{"formula": "V2MoCu", "sg": "P4/mmm", "xc": "MACE-MPA-0 (machine-learned potential)", "volume per atom [Å^3/atom]": 13.5}
{"formula": "Rb₂AgZrOF₅", "sg": "I4mm, No. 107", "xc": "DFT (LDA)", "volume per atom [Å^3/atom]": 16.8}
{"formula": "Sr₂CuZn", "sg": "R3m, No. 160", "case": "+2.4% uniaxial strain along [11-20]", "xc": "DFT-PBEsol", "volume per atom [Å^3/atom]": 31.6}
{"formula": "LaAuO₂", "sg": "Pnnm, No. 58", "case": "+1.5% biaxial strain in the (010) plane", "xc": "AM05", "volume per atom [Å^3/atom]": 17.0}
{"formula": "Y₆C₂N", "sg": "C2/m, No. 12", "xc": "r2SCAN+rVV10", "volume per atom [Å^3/atom]": 22.1}
{"formula": "CaMgZnGa₂", "sg": "I4̄m2, No. 119", "xc": "DFT-r2SCAN", "volume per atom [Å^3/atom]": 20.4}
{"formula": "MnZrO₃", "sg": "R3c, No. 161", "case": "+0.75% biaxial strain in the (0001) plane", "xc": "DFT-PBEsol", "volume per atom [Å^3/atom]": 11.9}
{"formula": "KIrS₂", "sg": "R3m, No. 160", "xc": "PET-OMat-S (machine-learned potential)", "volume per atom [Å^3/atom]": 20.6}
{"formula": "magnesium chromate", "sg": "I4₁/amd, No. 141", "xc": "PET-MAD-S 1.6 (machine-learned potential)", "volume per atom [Å^3/atom]": 11.2, "measured": "MgCrO4 (Cmcm): volume = 11.78 Å³/atom (diffraction)"}
{"formula": "CsPdUS3", "sg": "Cmcm", "xc": "r2SCAN+rVV10", "volume per atom [Å^3/atom]": 25.6}
{"formula": "CaLa₂Pt", "sg": "Cmcm, No. 63", "xc": "DFT-r2SCAN", "volume per atom [Å^3/atom]": 31.5}
{"formula": "AgCu₂MgO₂(SeO₄)₂", "sg": "P1, No. 1", "xc": "r2SCAN+U", "volume per atom [Å^3/atom]": 13.4}
{"formula": "Mn₃SiO₈", "sg": "Immm, No. 71", "xc": "r2SCAN+U", "volume per atom [Å^3/atom]": 8.9}
{"formula": "Tl₂OsBr₄Cl₂", "sg": "C2/m, No. 12", "xc": "r2SCAN+rVV10", "volume per atom [Å^3/atom]": 27.9}
{"formula": "Ni₃MnSe₈", "sg": "R3̄m, No. 166", "xc": "r2SCAN+rVV10", "volume per atom [Å^3/atom]": 19.8}
{"formula": "BaPtInSn₂", "sg": "Imm2, No. 44", "case": "-0.8% biaxial strain in the (001) plane", "xc": "SG4", "volume per atom [Å^3/atom]": 26.0}